Computed values

Task: estimate the HSE result for K4MgTe3O12 in R-3m.
Answer: computed min. direct gap 3.56 eV

Task: estimate the r²SCAN result for RuAs in Pnma.
Answer: total magnetic moment per atom 0.00 μB/atom

Q: What does HSE give for wurtzite copper monoiodide?
A: The computed VBM–CBM gap is 2.75 eV.
In experiments on CuI (F-43m), the band gap is 3.0 eV (approximate).

Task: estimate the r²SCAN result for NaGa3 in I-4m2.
Answer: computed VBM–CBM gap 0.00 eV

Q: What does r²SCAN give for molybdenum ((001)-plane biaxial strain: -0.8%)?
A: The computed VBM–CBM gap is 0.00 eV.
Measurements on unstrained Mo (Im-3m) find a band gap of 0 eV (a metal, no gap).

Task: estimate the MS2 result for hexagonal trilithium phosphide in P6_3/mmc ((0001)-plane biaxial strain: -1%).
Answer: lowest ω_opt(Γ) (< 0 if imaginary) 130.5 cm⁻¹

Task: estimate the r²SCAN result for SrMgFeH5 in I4/mmm.
Answer: crystallographic density Dx 3.58 g/cc, decomposition energy (negative if stable) 99 meV/atom and cohesive energy of the solid 2.84 eV/atom

Q: What does r²SCAN give for rhombohedral caesium lead fluoride?
A: The crystallographic density Dx is 5.98 g/cc, the decomposition energy (negative if stable) is -15 meV/atom and the cohesive energy of the solid is 3.93 eV/atom.
In experiments on CsPbF3 (Pm-3m), the density is 6 g/cm³.

Q: What does r2SCAN+rVV10 give for CaIn7N2 in P-3m1?
A: The transport spin polarization (negative if minority spins dominate) is 0.0 %, the root mean square Fermi velocity is 7.44 10⁵ m/s, the ħω_p (minimum over directions) is 1.45 eV, the ρλ product is 22.2 10⁻¹⁶ Ω m², the ρλ along the best axis is 15.6 10⁻¹⁶ Ω m² and the resistivity × electron MFP, worst axis is 147.7 10⁻¹⁶ Ω m².

Q: What does r²SCAN give for SiGe in R3m ((11-20)-plane biaxial strain: +0.5%) (remark: doubtful)?
A: The electron band mass is 0.27 m_0.

Q: What does the Wannier-Mott model (on r2SCAN's masses and permittivity) give for HgInAlTe4 in I-4?
A: The effective Bohr radius of the Mott-Wannier exciton is 53.5 Å and the Wannier-Mott exciton binding energy is 0.015 eV.

Q: What does r²SCAN give for Pd5AgP in P4/mmm?
A: The E_f is -0.30 eV/atom.

Task: estimate the AM05 result for hcp titanium (pressure: 1.5 GPa).
Answer: computed VBM–CBM gap 0.00 eV
Experiment gives Ti (P63/mmc) at ambient pressure a band gap of 0 eV (a metal, no gap).

Task: estimate the HSE result for Cs3CaF5 in Immm.
Answer: computed VBM–CBM gap 7.61 eV

Task: estimate the r²SCAN result for Li2NiFeO4 in P-1.
Answer: E_f -1.71 eV/atom

Q: What does GGA-PBE give for α-elemental tin in Fd-3m ((001)-plane biaxial strain: -0.5%)?
A: The D(E) averaged from about 0.2 eV below to about 0.2 eV above EF is 0.058 states/eV per atom, the strain-induced change in total energy is 0.330 meV/atom and the ⟨σ∥⟩ (tension positive) is -0.312 GPa.

Task: estimate the GGA-PBEsol result for anatase titanium(IV) oxide (pressure: 7.5 GPa).
Answer: hole effective mass mh* harmonically averaged over directions 1.369 m_0, shear modulus (VRH average) 59.87 GPa, modulus of elasticity (Hill average) 164.1 GPa, elastic stiffness coefficient c11 431.4 GPa and elastic stiffness coefficient c12 172.8 GPa
In experiments on TiO2 (P42/mnm) at ambient pressure, the shear modulus is 111.5 GPa (polycrystal, 298 K, density 4250 kg/m3, read from graph). In experiments on TiO2 (anatase, I41/amd) at ambient pressure, the hole mass is 0.8 m_e (298 K). In experiments on TiO2 (tetragonal) at ambient pressure, the Young's modulus is 280 GPa.

Task: estimate the GGA-PBEsol result for CsCl-type ruthenium monosilicide (ε_[110] = -1.5%, uniaxial).
Answer: polarization-averaged intraband plasma energy 5.409 eV, direction-averaged resistivity scaling figure of merit (ρ0λ) 18.63 10⁻¹⁶ Ω m², strain-induced change in total energy 1.831 meV/atom and tension-positive uniaxial stress -3.528 GPa

Q: What does r²SCAN give for PbLaO2Cl in P2_1/m?
A: The high-frequency dielectric constant is 3.91, the wavenumber of the lowest optical phonon at the Γ point is 59 cm⁻¹, the wavenumber of the highest vibrational mode at the Brillouin zone center with TO–LO splitting is 494 cm⁻¹ and the average frequency of the IR-active modes is 134 cm⁻¹.

Q: What does DFT-LDA give for Heusler HfCu2Al in Fm-3m?
A: The elastic stiffness coefficient c44 is 79.30 GPa, the ν_VRH is 0.341, the vL (polycrystal) is 4.924 km/s, the transverse sound velocity vt of the polycrystalline aggregate is 2.422 km/s and the elastic-constant Debye temperature TD is 336.2 K.

Q: What does r²SCAN give for YAl4B in P6/mmm?
A: The E_f is -0.18 eV/atom.

Task: estimate the GGA-PBE result for zinc-blende CdTe in F-43m.
Answer: computed VBM–CBM gap 0.75 eV
As measured, it has a band gap of 1.47 eV (300 K).

Q: What does GGA-PBEsol give for rubidium hyperoxide in I4/mmm (remark: without LO-TO splitting)?
A: The maximum zone-center phonon frequency (no LO-TO splitting) is 1197 cm⁻¹.

Task: estimate the PBE+D3(BJ) result for ZnSnO2 in P4mm.
Answer: lowest ω_opt(Γ) (< 0 if imaginary) 144.7 cm⁻¹

Q: What does WC give for TaAl3 in I4/mmm (on the lattice of HfAl3)?
A: The D(E) averaged from about 0.2 eV below to about 0.2 eV above EF is 0.187 states/eV per atom and the average band velocity magnitude at EF is 3.528 10⁵ m/s.

Task: estimate the r2SCAN+D4 result for La(OH)3·H2O in P2_1.
Answer: crystallographic density Dx 3.86 g/cc and decomposition energy (negative if stable) 11 meV/atom

Q: What does GGA-PBEsol give for hafnium metal in P6/mmm (remark: doubtful)?
A: The c-axis unscreened plasma energy is 3.791 eV and the product of resistivity and electron mean free path along the c direction is 15.91 10⁻¹⁶ Ω m².

Task: estimate the r2SCAN+rVV10 result for InSnO3F in Amm2.
Answer: crystallographic density Dx 6.50 g/cc, decomposition energy (negative if stable) 70 meV/atom and cohesive energy of the solid 4.68 eV/atom

Task: estimate the r2SCAN+D4 result for HfAsTe in Immm.
Answer: cell volume per atom 22.3 Å3/atom

Q: What does r²SCAN give for PdCr3O8 in C2/m?
A: The crystallographic density Dx is 4.42 g/cc, the cohesive energy of the solid is 4.80 eV/atom and the density of states at the Fermi energy is 0.22 per eV per atom.

Q: What does PET-OMAD-S (machine-learned potential) give for cubic strontium difluoride in Fm-3m (remark: without LO-TO splitting)?
A: The maximum zone-center phonon frequency (no LO-TO splitting) is 280 cm⁻¹.
As measured, it has a highest zone-centre phonon of 383 cm⁻¹ (fluorite, 300 K).

Q: What does r²SCAN give for BaCu9P2 in I4/mmm (wavelength: 800, thickness: 10)?
A: The b* color value (+ yellow, − blue) is 10, the chroma C* is 11, the solar absorption efficiency of a flat surface is 33 %, the luminous transmittance in daylight (10 nm film) is 51 %, the width of the hyperbolic energy window is 0.00 eV and the variation of reflectance R with polarisation at 800 nm is 3 points.